DFT results

Task: estimate the r2SCAN result for DyAl3 (Pm-3m).
Answer: nearest neighbours (Dy–Al) 2.99 Å

Task: estimate the r2SCAN result for BaHf5Sn3 (Pbcm, no. 57) (remark: the magnetic order is undecided).
Answer: net moment 0.02 μB/atom

Q: What does PBEsol give for AlBSb2 (P-4m2, no. 115) (remark: without LO-TO splitting)?
A: The top optical phonon is 517 cm-1.

Q: What does r2SCAN+rVV10 give for C10H12N4O5S (P1, no. 1)?
A: The mean electron mass is 13.00 m_e.

Q: What does r2SCAN give for La2O7ScTa (Imma, no. 74)?
A: The bulk modulus is 171 GPa.

Q: What does r2SCAN+D3(BJ) give for BiGeTe3 (R-3, no. 148) (same cell size and shape as GeSbTe3)?
A: The lowest optical phonon at the zone centre (negative if imaginary) is 30.56 cm⁻¹.

Task: estimate the r2SCAN result for Rh6TiZr (P6_3/mmc, no. 194).
Answer: unscreened plasma energy of free electrons 4.64 eV, least unscreened plasma energy over polarisations 4.44 eV, lowest plasmon 10.10 eV, sunlight absorbed by an opaque piece 35 %, daylight through a 10 nm film 12 % and width of hyperbolic range 0.00 eV

Q: What does r2SCAN+U give for GeO4V (Cmmm, no. 65)?
A: The electrons per atom (filled shells, Ge 4s) is 0.6, the band centre from the valence band top (filled shells, Ge 4s) is -8.76 eV, the electrons per atom (filled shells, Ge 4p) is 0.9, the band centre from the valence band top (filled shells, Ge 4p) is -5.80 eV, the electrons per atom (filled shells, V 3d) is 2.9 and the band centre from the valence band top (filled shells, V 3d) is -3.31 eV.

Q: What does r2SCAN give for Pt2CuB2 (I4/mmm)?
A: The reflectance (450 nm) is 53 %, the reflectance (550 nm) is 54 %, the reflectance (633 nm) is 49 % and the reflectance (650 nm) is 48 %.

Task: estimate the LDA result for CrO (P-62m, no. 189) (remark: not the ground state; doubtful).
Answer: volume 9.3 Å³/atom

In experiments on Cl2Sr (Fm-3m), the zone-centre LO phonon is 243 cm⁻¹ (fluorite) and the Debye temperature is 224 K (fluorite, calorimetric, from low-temperature specific heat).
Q: What does r2SCAN+rVV10 give for cubic Cl2Sr?
A: The highest phonon frequency is 233 cm-1, the highest longitudinal phonon frequency at gamma is 233 cm-1, the mean phonon frequency is 140 cm-1, the Debye temperature of the mean phonon frequency is 268 K, the widest phonon gap is 0 cm-1 and the zero point energy is 26.0 meV/atom.

Q: What does r2SCAN+D3(BJ) give for Cl6InP (P312, no. 149)?
A: The lowest optical phonon at the zone centre (negative if imaginary) is -58.84 cm⁻¹.

Q: What does r2SCAN give for CaAl4S7 (Pmn21)?
A: The nearest neighbours (Al–S) is 2.20 Å and the nearest neighbours (Ca–S) is 2.81 Å.

Experimentally, unstrained CdTe (β, F-43m) has a band gap of 1.44 eV (300 K).
Task: estimate the B3PW91 result for cinnabar CdTe (P3_121, no. 152) (+4.5% [11-20]/[1-100] shear strain) (remark: doubtful).
Answer: calculated smallest direct gap 1.324 eV

Task: estimate the r2SCAN+U result for CrF6Ti (I4/mmm, no. 139).
Answer: electrons per atom (filled shells, Cr 3d) 4.2, band centre from the valence band top (filled shells, Cr 3d) -1.98 eV, electrons per atom (filled shells, Ti 3d) 1.7, band centre from the valence band top (filled shells, Ti 3d) -7.51 eV, electrons per atom (filled shells, F 2p) 5.6 and band centre from the valence band top (filled shells, F 2p) -6.47 eV

Q: What does r2SCAN give for AlLi2Pt (F-43m, no. 216)?
A: The bulk modulus is 92 GPa.

Q: What does r2SCAN give for AlHf2O3 (Amm2, no. 38)?
A: The volume is 15.0 Å³/atom.

Task: estimate the r2SCAN result for Sr2Pd4GeSb3 (P-4m2).
Answer: states at Fermi level with spin-orbit coupling 0.53 per eV per atom

Task: estimate the r2SCAN+rVV10 result for AgBaS3Y (C2/m, no. 12).
Answer: calculated least direct gap 1.23 eV

Task: estimate the r2SCAN result for Al3Mn2 (P4_132, no. 213).
Answer: mean linear thermal expansion (1000 K) 19.0 ppm/K

Q: What does HSE06 give for K4O4Si (P2_1/c, no. 14)?
A: The calculated band gap is 4.65 eV.

In the lab, YTiO3 (orthorhombic GdFeO3-type perovskite, Pnma) shows a saturation moment per atom of 0.16 μB (single crystal, magnetometry).
Task: estimate the PBEsol+SOC result for YTiO3 (R3c).
Answer: net moment 0.20 μB/atom

Q: What does r2SCAN+rVV10 give for amorphous Ta67Bi21Al6W6 oxide (remark: a learned potential made the glass)?
A: The density is 7.61 g/cm³.

Q: What does r2SCAN with spin–orbit coupling give for electrons in InF2 (C2/c)?
A: The highest power factor over relaxation time (300 K) is 3.1 ×10¹⁰ W/(m K² s), the highest power factor over relaxation time (600 K) is 8.5 ×10¹⁰ W/(m K² s) and the highest power factor over relaxation time (900 K) is 15 ×10¹⁰ W/(m K² s).